Simulation summary

Within our DFT code (r2SCAN), ZnTe with 10% CdTe, doped with 10^19.12 cm⁻³ P, grown at 1000 °C with anion share 0.42 and 10^0 bar of hydrogen, annealed at 400 °C is found to have a base-10 logarithm of the hole concentration per cm³ of 19.13, an acceptor binding energy of 0.0452 eV, a log10 of the compensating charge density in e/cm³ of 13.18 and a dopant chemical potential relative to saturation of -0.570 eV.
In experiments on MoS2 (P63/mmc), the density is 4.998 g/cm³ (molybdenite, 299 K) and the cohesive energy is 1488.1 kJ/mol (molybdenite-2H, 298 K, enthalpy of atomisation from thermochemical data). Within r2SCAN+rVV10, 2H-MoS2 (P63/mmc) is found to have a mass density of 4.86 g cm⁻³, an energy relative to the most stable decomposition products of 5 meV/atom and an atomisation energy per atom of 5.04 eV/atom.
CaLaB₂N₂ (Amm2) was studied in r2SCAN, where its volume per atom equals 14 Å^3/atom.
Within LDA, CdAlGaS₄ (I-4) is found to have a volume per atom of 21 Å^3/atom.
Within PBEsol, ScC2 (P6/mmm) (on the lattice of ScB2) is found to have a basal-plane ρλ of 4.814 10⁻¹⁶ Ω m² and a product of resistivity and electron mean free path along the c direction of 9.190 10⁻¹⁶ Ω m².
Within r2SCAN, TcIrGa₄ (F222) is found to have a mass density of 11.02 g cm⁻³, an energy relative to the most stable decomposition products of -22 meV/atom and an atomisation energy per atom of 4.53 eV/atom.
Within r2SCAN+rVV10, Fe5AsS4 (P4/n) is found to have a volume per atom of 19 Å^3/atom.
Within r2SCAN, Sr₆NiIn₂ (Immm) is found to have a calculated E_g of 0.0 eV.
RuBrCl7 (C2) was studied in r2SCAN+rVV10, where its mass density equals 3.05 g cm⁻³, its energy relative to the most stable decomposition products equals 64 meV/atom and its atomisation energy per atom equals 2.38 eV/atom.
Within r2SCAN+rVV10, K₃AlSb₂ (Ibam) is found to have an E_form of -0.6 eV/atom.
Within HSE06, half-Heusler LiMgBi (F-43m) is found to have an E_form of -0.5 eV/atom.
Within r2SCAN+U, K2AgMnBr6 (P21/c) is found to have a mass density of 4.06 g cm⁻³ and an electronic DOS g(E_F) of 0.173 per eV per atom.
Within PBE, hcp rhenium (P6₃/mmc) is found to have a wavenumber of the lowest-lying optical phonon at the Brillouin zone centre (negative if imaginary) of 81.24 1/cm.
Within PBE, InGaN₂ (R3m) is found to have an E_form of -0.1 eV/atom.
β-Pb3(PO4)2 (R-3m) was studied in a Pourbaix diagram (r2SCAN+rVV10, with tabulated energies of ions and oxides), where its highest proportion of atoms, excluding oxygen and hydrogen, that pass into solution or the gas phase between pH 5 and 9 and between 0.6 and 1 V equals 0.0 %, its volume ratio of oxygen-containing solid products to the parent phase at its least stable point within pH 5 to 9 and 0.6 to 1 V equals 0.0, its largest thermodynamic driving force for aqueous decomposition ΔG_pbx from 0.6 to 1 V at pH 5 to 9 equals 0.00 eV/atom and its log10(max. solubility in mol/kg) within the Pourbaix window of pH 5–9 and 0.6 to 1 V equals -6.4.
Sr2V3O9 (P21) was studied in r2SCAN+rVV10, where its calculated E_g equals 1.2 eV.
Within r2SCAN, CsNiO₂ (I-42d) is found to have a calculated min. direct gap of 1.17 eV.
Within PBEsol+DMFT at 600 K, CsZnCoF₆ (Imma) is found to have a relative DMFT spectral weight of the magnetic ions at the poorer gap edge (taken as 0 for no gap or a gap set by a wide band) of 13 % and an average long-lived magnetic moment of the Co atoms from DMFT of 3.8 Bohr magnetons.
Li₃Au₂I₅ (C222₁) was studied in HSE06, where its calculated min. direct gap equals 3.50 eV and its calculated E_g^SOC equals 3.18 eV.
UFeSi (Pnma) was studied in PBE, where its maximum on-site magnetic moment equals 1.11 Bohr magnetons, its spontaneous magnetization equals 0.27 T, its absolute spin polarisation at the Fermi level equals 45 % and its energy of the lowest non-ferromagnetic order relative to the ferromagnetic state equals 20 meV per magnetic atom.
Within r2SCAN, Sr3Fe2O7 (I4/mmm) is found to have a mass density of 5.48 g cm⁻³, an energy relative to the most stable decomposition products of 0 meV/atom, an atomisation energy per atom of 5.31 eV/atom and an electronic DOS g(E_F) of 0.12 per eV per atom.
Within r2SCAN, BaMg₂Ge₂ (I4/mmm) is found to have an E_form of -0.6 eV/atom.
Within r2SCAN, BaRh₂Sb₂ (P4/nmm) (nonmagnetic calculation) is found to have an E_form of -0.8 eV/atom.
Within MS2, B₂AsSb (P-4m2) (biaxial ε_∥ = +2%, (100) plane) is found to have a calculated smallest direct gap of 0.949 eV.
Within r2SCAN+U, Hg₂NiWO₆ (R3) is found to have an E_form of -1.1 eV/atom.
Within VASP (PBEsol), magnesium-doped 4H-SiC with a doping concentration of 10^19.3 cm⁻³, grown at 1800 °C, an anion share of 1 and a hydrogen pressure of 10^−1 bar (remark: hydrogen from H2 or its compound with the anion, whichever gives it the lower chemical potential) is found to have an acceptor binding energy of 0.303 eV and a dopant chemical potential relative to saturation of 1.45 eV.
TaCoSi (Pnma) (nonmagnetic calculation) was studied in r2SCAN, where its mass density equals 11.38 g cm⁻³, its atomisation energy per atom equals 6.46 eV/atom and its electronic DOS g(E_F) equals 0.216 per eV per atom.
As measured, Cs2TeCl6 (Fm-3m) has a volume of 31.65 Å³/atom (diffraction). vacancy-ordered double perovskite cesium hexachlorotellurate(IV) was studied in HSEsol, where its volume per atom equals 32 Å^3/atom.
BaLaPd2P2 (P21) was studied in r2SCAN, where its root-mean-square Fermi speed ⟨v_F²⟩^(1/2) equals 2.81 10⁵ m/s.
BaBiO₂I (Cmcm) was studied in HSE06, where its calculated E_g equals 4.0 eV.
Within r2SCAN+rVV10, CsCd₄As₂I₃ (C2) is found to have a highest hole effective mass in any crystal direction of 2.18 m0, a VB1–VB2 splitting at the VBM of 0.00 eV, a smallest splitting between the lowest and next conduction bands near the conduction band minimum of 2.27 eV, a minimum energy spacing between the highest and second-highest valence bands near the band edge of 0.00 eV, an energy of the lowest opposite-spin conduction state above the conduction band minimum of 0.00 eV and an abs(E_v↑ − E_v↓) of 0.00 eV.
In experiments on YOF (rhombohedral, R-3m), the density is 5.23 g/cm³ (powder, X-ray density, X-ray diffraction). Within r2SCAN, yttrium oxide fluoride (YOF) (Imma) is found to have a mass density of 3.89 g cm⁻³ and an atomisation energy per atom of 6.59 eV/atom.